Tables give the electron affinity of Ga as 29 kJ/mol. For Ge, the electron affinity is 119 kJ/mol. The electron affinity of the As atom is 78 kJ/mol. What is the electron affinity of Se? It is 195 kJ/mol. Br has an electron affinity of 325 kJ/mol. What is the electron affinity of Kr? It is zero or negative, since the atom doesn't bind an extra electron.